First-principles data

| Formula | Space group | System | Functional | Remark | Result | experimental value |
|---|---|---|---|---|---|---|
| Sr2AsI | R-3m | +3% uniaxial strain along [1-100] | GW (G0W0 from r²SCAN) | - | calculated band gap 2.66 eV | - |
| triclinic Ca3N5Y3 | No. 2 | - | r2SCAN | - | energy of formation -1.41 eV per atom | - |
| tetragonal Ir4Ni | No. 87 | - | r²SCAN with spin–orbit coupling | - | spin magnetisation 0.21 T | - |
| wurtzite cadmium sulphide | - | +1% uniaxial strain along [0001] | r2SCAN | without LO-TO splitting | top optical phonon 294 cm⁻¹ | CdS (F-43m): highest zone-centre phonon 246 cm⁻¹ (film, 4.1 nm, 100 K, in situ resonant Raman) |
| trigonal IrLaO6Rh | No. 163 | at 300 K | r2SCAN | - | median free path (heat carriers) 19 nm; median speed (heat carriers) 2.2 km/s; median lifetime (heat carriers) 8.9 ps | - |
| PtBi2 | P31m | - | r²SCAN+D4 | - | net moment 0.00 μB per atom | - |
| hexagonal Ti2GaN (0001)/hexagonal WSe2 (0001) interface | - | - | r²SCAN+rVV10 with HSE06 band edges | this method failed a lab check: a barrier's change between two metals on one substrate | electron barrier 0.613 eV; hole barrier 0.802 eV | - |
| orthorhombic Co13Zn3 | No. 38 | - | r2SCAN | - | states at the Fermi level per eV per atom of its element (Co 3d) 0.75; states at the Fermi level per eV per atom of its element (Zn 3d) 0.016 | - |
| monoclinic MoN6Sc5 | No. 12 | - | r2SCAN | - | elastic constant (C44) 177 GPa; elastic constant (C55) 174 GPa; elastic constant (C66) 172 GPa; elastic constant (C15) -8.5 GPa; elastic constant (C25) 3.4 GPa; elastic constant (C35) -0.3 GPa | - |
| BaInTe2F | P4/mmm | - | PBEsol | - | bulk modulus 47 GPa | - |
| tetragonal Ru3Ti5 | No. 123 | +2.4% biaxial strain in the (100) plane, other dimensions held | TM | - | density of states within about 0.2 eV of the Fermi level 0.806 states/eV per atom | - |
| α-aluminum oxide | No. 167 | defect pair of a Cl substitutional on O and an Al vacancy defect (Cl_{O}–Vac_{Al}) | HSE06 | Cl_O–v_Al(+2) can rearrange into a lower defect; Cl_O–v_Al can rearrange into a lower defect | transition level above valence band (+2/+1) 0.95 eV; transition level below conduction band (+2/+1) 7.16 eV | - |
| LaCoC2 | Amm2 | - | PBEsol | doubtful | resistivity at 300 K 73.9 μΩ cm | - |
| trigonal AlGa5N2P4 | No. 156 | +1.6% biaxial strain in the (11-20) plane, other dimensions held | r2SCAN | - | lowest optical phonon at the zone centre (negative if imaginary) 53.28 cm⁻¹ | - |
| rhombohedral Cl6CsRb2Tl | No. 146 | - | WC | - | lowest optical phonon at the zone centre (negative if imaginary) 37.13 cm⁻¹ | - |
| orthorhombic BaCa2Zn | No. 63 | - | r2SCAN | - | energy above hull 42 meV/atom; cohesive energy 2.01 eV/atom; density 2.96 g/cm³ | - |
| Pr2Pd2Ag | P4/mbm | (201) surface | r2SCAN | - | work function 3.13 eV | - |
| orthorhombic PtSiTi | No. 62 | - | r2SCAN | may be too low, without LO-TO splitting | highest phonon frequency 449 cm-1 | - |
| tetragonal LaP2Pd4 | No. 136 | - | r2SCAN | - | resistivity times mean free path along worst axis 18.9 ×10⁻¹⁶ Ω m² | - |
| orthorhombic KNiPaS3 | No. 63 | - | r2SCAN | - | energy of formation -1.58 eV per atom | - |
| h-boron nitride | No. 194 | defect pair of a C substitutional on N and a B vacancy defect (C_{N}–Vac_{B}) | r2SCAN | C_N–v_B(+1) can rearrange into a lower defect; C_N–v_B can rearrange into a lower defect | transition level above valence band (+1/-1) 2.17 eV | - |
| Hf7TiO16 | P1 | Nb on Hf's site, site 1a at 0.48 0.48 0.5 | r²SCAN with HSE06 band edges | further charges may be stable | zero phonon line (hole capture at charge 0) 3.79 eV; relaxation energy (hole capture at charge 0) 0.60 eV; mean phonon energy (hole capture at charge 0) 73 meV; lower bound on the Huang Rhys factor (hole capture at charge 0) 8.3; classical barrier to nonradiative capture (hole capture at charge 0) 4.20 eV; emission peak if radiative (hole capture at charge 0) 3.19 eV | - |
| orthorhombic AuCu3Y2 | No. 44 | - | r2SCAN | - | energy of formation -0.39 eV per atom | - |
| tetragonal Br3Fr2K5O2 | No. 139 | - | r²SCAN+rVV10 | - | hole mass (in the ab plane) 1.8 m_e; hole mass (along c) 9.7 m_e | - |
| monoclinic RbSc5Te8 | No. 12 | -1% uniaxial strain along [100] | r2SCAN | - | lattice constant a 21.31 Å; lattice constant b 4.193 Å; lattice constant c 10.37 Å; density 4.923 g/cm³; mean distance to the nearest neighbour 2.962 Å; shortest distance from Rb to its first shell of neighbours 3.937 Å | RbSc5Te8 (C2/m): a = 21.306, b = 4.139, c = 10.22 Å (on the paper's own axes) |
| monoclinic B48LiMgMn3Si8 | No. 6 | - | r2SCAN | - | shear modulus 142 GPa; Young's modulus 334 GPa | - |
| orthorhombic Fe7Ni5 | No. 25 | - | PBEsol | - | density of states within about 0.4 eV of the Fermi level 1.075 states/eV per atom; spin polarisation near the Fermi level -29.14 %; largest spin moment on one atom 2.584 μB | - |
| CuBiO3 | - | (100) film, about 10 Å thick (on the ordered crystal's own axes), with Sb for the outermost Bi | HSE06 | - | calculated band gap 0.00 eV | - |
| tetragonal Sb2SnTi4 | No. 122 | - | r2SCAN | - | mean Bader basin volume (Ti) 12.6 Å³; mean Bader basin volume (Sn) 28.8 Å³; mean Bader basin volume (Sb) 29.4 Å³ | - |
| rhombohedral strontium iodide | No. 166 | - | HSE06+BSE | - | refractive index at 589 nm with excitons 2.072 | SrI2 (Pbca): refractive index 2.05 (at 435 nm, Eu-doped scintillator, at emission maximum) |
| Y6SiP2Te3 | C2/m | - | r²SCAN+rVV10 | - | mean Bader charge (Y) 1.74 e; mean Bader charge (Si) -2.17 e; mean Bader charge (P) -2.04 e; mean Bader charge (Te) -1.41 e | - |
| La2Pt3Al9 | C2/c | - | r2SCAN | - | elastic constant (C44) 68.8 GPa; elastic constant (C55) 67.8 GPa; elastic constant (C66) 86.0 GPa; elastic constant (C15) 1.7 GPa; elastic constant (C25) -2.5 GPa; elastic constant (C35) 7.2 GPa | - |